Calculated properties

- In2TaIF6 (P-3, trigonal): r2SCAN+rVV10 average volume per atom 22.4 A^3/atom
- Al4PAs3 (I-42m, tetragonal): r2SCAN+D3(BJ) average volume per atom 22.0 A^3/atom
- RuAl (P3m1): optB86b-vdW average volume per atom 14.3 A^3/atom [measured: RuAl (Pm-3m): volume = 13.39 Å³/atom (diffraction)]
- UMoO4 (P2/c, monoclinic): r2SCAN+rVV10 average volume per atom 12.9 A^3/atom